Calculated properties

[r2SCAN+U+rVV10] perovskite CaMnO3 (Pnma): magnetization M = 0.00 Bohr magnetons per atom
[DFT-PBEsol] ZnTe (P6422), +2.4% isotropic strain within the (11-20) plane: atomic volume = 25.9 Å^3/atom; vs observed: unstrained ZnTe (F-43m): volume = 28.22 Å³/atom (diffraction)
[DFT-r2SCAN] BaWO4 (I41/amd): Pugh's ratio B/G = 4.18, speed of longitudinal sound waves = 3.70 km/s, speed of sound (transverse waves) = 1.57 km/s, average acoustic velocity = 1.78 km/s, Debye temperature (ΘD) = 198 K, minimum phonon thermal conductivity = 0.53 W/(m·K)
[DFT-r2SCAN] LaCo8Si5 (I4/mcm): avg. Bader charge (La) = 1.57 e, avg. Bader charge (Co) = -0.22 e, avg. Bader charge (Si) = 0.04 e
[DFT-r2SCAN] La4NiGe3 (Pmm2): average Bader volume of La = 25.7 Å^3, average Bader volume of Ni = 23.2 Å^3, average Bader volume of Ge = 28.0 Å^3
[r2SCAN+rVV10] RbIn2PaBr8 (P2/m): hole eff. mass (17° from ab-plane normal) = 2.4 m₀, effective mass of holes in the b direction = 2.9 m₀, effective hole mass along a direction 17° from the a axis = 9.9 m₀
[DFT-r2SCAN] Sc3Mg8 (R-3m): ρλ along the worst axis = 23.0 ×10⁻¹⁶ Ω m²
[DFT-r2SCAN] La6NiRhIn2 (P-1): ωp = 2.25 eV, RMS Fermi velocity = 2.89 ×10⁵ m/s, bulk resistivity × electron mean free path = 30.3 ×10⁻¹⁶ Ω m², minimum plasma energy ħω_p = 1.86 eV, highest plasma frequency ωp in any direction = 2.56 eV, figure of merit ρλ along the optimal transport axis = 25.0 ×10⁻¹⁶ Ω m²
[r2SCAN+rVV10] Hg2BeTe3 (Cmc21): root-mean-square displacement of tellurium atoms along a at 298 K = 0.123 Å, rms displacement of Te along the b axis at 298 K = 0.125 Å, u_rms,∥c(Te, 298 K) = 0.125 Å
[SevenNet-0 (machine-learned potential)] Sr2B2SiO7 (P-421m): minimum optical phonon frequency ω_min at the Γ point (imaginary modes negative) = 91.48 cm⁻¹
[DFT-HSE06] Ba3In2Ge4 (C2/m), Sb substituting for Ge (next to 3 In), 1 in 12: DOS within ~0.4 eV of EF = 0.188 states/eV per atom
[DFT-r2SCAN] MnPd3Au12 (P4/mmm): average Bader volume of Mn = 11.0 Å^3, average Bader volume of Pd = 15.4 Å^3, average Bader volume of Au = 17.7 Å^3